{"compound": "RaPtCu", "space_group": "P63/mmc", "method": "r2SCAN+rVV10", "volume [Å^3/atom]": 25}
{"compound": "stannous chlorofluoride", "space_group": "Pnma", "method": "rev-vdW-DF2", "volume [Å^3/atom]": 22, "measured": "volume 22.59 Å³/atom (diffraction)"}
{"compound": "ordered Na1.25Li0.75Te", "space_group": "P-43m", "method": "PBEsol+D3(BJ)", "volume [Å^3/atom]": 27}
{"compound": "Li4(CN2)F2", "space_group": "Pmna", "method": "HSE06", "volume [Å^3/atom]": 10}
{"compound": "AgPdZr2F11", "space_group": "C2/m", "method": "r2SCAN", "volume [Å^3/atom]": 16, "measured": "volume 15.31 Å³/atom (diffraction)"}
{"compound": "Rb2CoTe2", "space_group": "Ibam", "method": "r2SCAN+rVV10", "volume [Å^3/atom]": 37}
{"compound": "GeBi2Se4", "space_group": "R-3m", "method": "rev-vdW-DF2", "volume [Å^3/atom]": 26}
{"compound": "ferrous orthotitanate", "space_group": "Imma", "method": "r2SCAN+rVV10", "volume [Å^3/atom]": 11, "measured": "Fe2TiO4 (Fd-3m): volume 11.14 Å³/atom (diffraction)"}
{"compound": "cristobalite-type boron orthophosphate", "space_group": "I-4", "system": "+0.5% (110) biaxial strain", "method": "PBEsol+D3", "volume [Å^3/atom]": 10, "measured": "unstrained BPO4 (I-4): volume 10.38 Å³/atom (diffraction)"}
{"compound": "hcp Y", "space_group": "P63/mmc", "system": "at 2 GPa", "method": "PBE", "volume [Å^3/atom]": 31, "measured": "Y (P63/mmc) at ambient pressure: volume 33.01 Å³/atom (diffraction)"}
{"compound": "BaNi2F6", "space_group": "P4/mmm", "method": "r2SCAN+U", "volume [Å^3/atom]": 15}
{"compound": "magnesium germanium nitride", "space_group": "P3m1", "system": "-1.5% (0001) biaxial strain", "method": "PBE+D3", "volume [Å^3/atom]": 12}
{"compound": "LiBH2S", "space_group": "Cmme", "method": "r2SCAN", "volume [Å^3/atom]": 19}
{"compound": "Sr2CrRuO5", "space_group": "I4mm", "method": "r2SCAN", "volume [Å^3/atom]": 13}
{"compound": "TiW2", "space_group": "P-3m1", "method": "r2SCAN", "volume [Å^3/atom]": 16}
{"compound": "caesium platinide", "space_group": "P42/mnm", "method": "PBE", "volume [Å^3/atom]": 55}
{"compound": "Mo2S3Te", "space_group": "P3m1", "system": "P3m1 order with 14% unlike pairs", "method": "LDA", "volume [Å^3/atom]": 19}
{"compound": "zinc-blende ZnS", "space_group": "F-43m", "system": "-2% (001) biaxial strain", "method": "PET-OMAD-S (machine-learned potential)", "volume [Å^3/atom]": 19, "measured": "unstrained ZnS (F-43m): volume 19.84 Å³/atom (diffraction)"}
{"compound": "Ba2MnO2(CO3)", "space_group": "Pmc21", "method": "r2SCAN", "volume [Å^3/atom]": 15}
{"compound": "AgO", "space_group": "Cccm", "method": "r2SCAN", "volume [Å^3/atom]": 13, "measured": "AgO (C2/c): volume 13.31 Å³/atom (diffraction)"}
{"compound": "ordered Cd0.5Zn0.5S", "space_group": "P-4m2", "method": "PET-MAD-S 1.6 (machine-learned potential)", "volume [Å^3/atom]": 22}
{"compound": "rock-salt LaSe", "space_group": "Fm-3m", "method": "MACE-MPA-0 (machine-learned potential)", "volume [Å^3/atom]": 28, "measured": "volume 27.60 Å³/atom (diffraction)"}
{"compound": "Cu2NbPN4", "space_group": "Pc", "method": "r2SCAN+rVV10", "volume [Å^3/atom]": 11}
{"compound": "Ba2PtS3", "space_group": "Immm", "method": "r2SCAN+rVV10", "volume [Å^3/atom]": 27}